compound, space group, case, functional, remark, result, experiment
La2Ni2GeAs, "P-6m2, #187", "neutral germanium on the arsenic site (GeAs), 24-atom supercell", PBEsol+DMFT, -, max. long-lived d moment (PM state) 0.097 μB; largest equal-time local magnetic moment of any d shell 1.012 μB, -
Ba4In6O13 (130) surface, "Iba2, #45", "top layer O, then InO, O and Ba, from the bulk band edges", HSE, -, surface electron affinity χ 3.59 eV, -
RuRh8, "I4/mmm, #139", -, r²SCAN, -, "ε″ (interband, 0.5 eV) 239; ε″ (interband, 0.75 eV) 104; ε″ (interband, 1 eV) 70; ε″ (interband, 1.25 eV) 58; ε″ (interband, 1.5 eV) 52; ε″ (interband, 2 eV) 33", -
C7H9NO2S, "P1, #1", biaxially strained by +1.5% in the (100) plane, r2SCAN+D3(BJ), -, lattice parameter a 4.960 Å; length of lattice vector b 8.292 Å; c 9.827 Å; mass per unit volume 1.484 g/cm3; ⟨dNN⟩ 1.160 Å; shortest C–X distance (X in the first shell) 1.081 Å, "C7H9NO2S (P1): a = 5.156, b = 8.325, c = 9.858 Å (single crystal, 295 K, single-crystal X-ray diffraction, on the paper's own axes)"
ordered Mg0.75Zn0.25Se, "I-42m, #121", -, WC, -, calculated min. direct gap 2.121 eV, -
KNaPrTaO5, P4/nmm, -, r²SCAN, 4f levels left out, linear pressure coefficient of Eg 7.3 meV/GPa; calculated slope of Eg versus the natural logarithm of volume -0.59 eV; calculated aV (lowest direct gap) -0.60 eV; modulus of hydrostatic compression 80.3 GPa, -
InAuNiSn, "P3m1, #156", "+1.5% biaxial strain parallel to (11-20), zero out-of-plane strain", GGA-PBEsol, -, λ 0.404; electron mean free path λ (300 K) 10.48 nm, -
HfRhZnAl, "F-43m, #216", -, r²SCAN, -, elastic constant C11 182 GPa; elastic constant C12 153 GPa; elastic constant C44 73.9 GPa, -
BaCa2Se3, "P-3m1, #164", -, r2SCAN+rVV10 and r2SCAN, -, electron polaron coupling constant α 1.62; polaron binding energy for electrons 47 meV; m*_pol (electron) 0.58 mₑ; Fröhlich α (holes) 1.78; hole polaron binding energy 51 meV; effective mass of the hole polaron 0.74 mₑ, -
IrNb3S8, "C2/c, #15", Ir-193 Mossbauer data, r2SCAN+rVV10, -, δ(Ir) relative to metallic Ir -0.71 mm/s, -
MnFeP2, "Pmc2_1, #26", -, r²SCAN, -, ρλ along the worst axis 57.0 ×10⁻¹⁶ Ω m², -
K2LiMoCl6, "R-3m, #166", -, r2SCAN+U+rVV10, -, energy above the convex hull 14 meV per atom; mass per unit volume 2.67 g/cm3, -
LuGaF6, "Fm-3m, #225", -, r²SCAN, -, energy separation between the two highest valence bands 0.00 eV, -
ordered Ta0.25Nb0.75Ir, "Pmma, #51", -, r²SCAN, -, D(EF) 0.85 per eV per atom, -
Ba2AuIn5, "Cmcm, #63", -, r²SCAN, -, "ε″ (interband, 3 eV) 13; ε″ (interband, 5 eV) 3.9", -
BaAg2S2, "P-3m1, #164", "silver self-interstitial (Ag_i), optimal growth conditions for forming the defect", r2SCAN with HSE06 band edges, -, defect formation energy E^f for a mid-gap Fermi level 0.55 eV, -
LaRh2Al3, "P6/mmm, #191", -, r²SCAN, -, hyperbolic bandwidth 0.00 eV; absorptive part ε2 of the interband dielectric function averaged from 800 to 2500 nm 38, -
RbGdO2, R-3m, at 300 K, r²SCAN, -, κph 6.9 W/m·K; lattice contribution to thermal conductivity in the isotopically pure limit 7.0 W/m·K; lattice thermal conductivity at a grain size of 100 nm 5.3 W/m·K; thermal diffusivity due to phonons 3.3 mm²/s; isochoric heat capacity Cv 2.08 MJ/(m³ K); heat-capacity-weighted anharmonic linewidth (% of frequency) 2.0, -
MgTiIrGa, "F-43m, #216", -, r²SCAN, -, elastic constant C11 195 GPa; elastic constant C12 146 GPa; elastic constant C44 117 GPa, -
Sr2RhPt3, "R-3m, #166", -, r²SCAN, -, average partial charge on strontium by Bader partitioning 1.36 e; average partial charge on rhodium by Bader partitioning -0.46 e; average partial charge on platinum by Bader partitioning -0.75 e, -
RuHBrCl6, "C2, #5", Ru-99 Mossbauer data, r2SCAN+rVV10, -, δ(Ru) relative to metallic Ru -0.38 mm/s; e²qQ for Ru 1.11 mm/s; principal EFG component Vzz at the Ru site 14.3 ×10²¹ V/m²; ηQ(Ru) 0.92, -
Li2CaZrF8, "I-4, #82", -, r²SCAN, -, principal EFG component Vzz at the Ca site -0.75 ×10²¹ V/m²; ηQ(Ca) 0.00; modulus of the calcium nuclear quadrupole coupling e²Qq/h 0.738 MHz; highest ν_NQR(Ca) 0.158 MHz; principal EFG component Vzz at the Zr site -2.32 ×10²¹ V/m²; ηQ(Zr) 0.00, -
Hf4TaSSe9, "P1, #1", "neutral vacancy on the hafnium sublattice (VHf) (site 2 of 4), 30-atom supercell", mBEEF, "doubtful: the cell, or its vacuum, may be too small for this result", density of electronic states g(E) within roughly 0.4 eV on either side of the Fermi level 0.110 states/eV per atom, -
MnNi14Ge, "P4/mmm, #123", -, r²SCAN, -, volume per atom 10.8 Å³ per atom, -
TmFePt6, "P4/mmm, #123", "double counting: fixed, bands: pbesol, kelvin: 600", PBEsol+DMFT at 600 K with a fixed double counting, 4f levels left out; 4f moments left out, "smaller of the magnetic-ion shares of the valence and conduction band edge states in DMFT, taken as 0 when no gap exists or a wide band sets it 0.00 %; mean persistent Fe moment (DMFT) 3.00 μB", -
KInTe2, "I4/mcm, #140", -, r²SCAN, -, bulk modulus B0 19 GPa, -
ordered Hf0.5Zr0.5O2, "P2_1, #4", vacancy on the hafnium sublattice (VHf), HSE, further charges may be stable, double acceptor level (−/2−) above Ev 1.78 eV; double acceptor level (−/2−) below Ec 3.95 eV; transition level (2−/4−) above Ev 1.96 eV; transition level (2−/4−) below Ec 3.77 eV, -
K3Sr2US6, C2/m, -, r2SCAN+rVV10, -, heat of formation -1.95 eV atom⁻¹, -
La6Rh3Pd, "R3, #146", "wavelength: 633, thickness: 10", "r2SCAN, from the optical spectrum", -, "ωp,intra 1.59 eV", -
La2Sc4Sn3O2, "I4/mmm, #139", -, r²SCAN, -, unscreened Drude plasma energy 1.78 eV; smallest eigenvalue of the unscreened plasma frequency tensor 1.12 eV; energy of the lowest-lying plasmon 13.74 eV; αs (opaque sample) 57 %; daylight transmission at 10 nm thickness 34 %; hyperbolic bandwidth 0.00 eV, -
Mn2WSe4, "P1, #1", -, r²SCAN, -, net magnetic moment μ 0.00 μB/atom, -
CdSiSbAs, I212121, -, GLLB-SC, -, electron effective mass m* 0.05 mₑ, -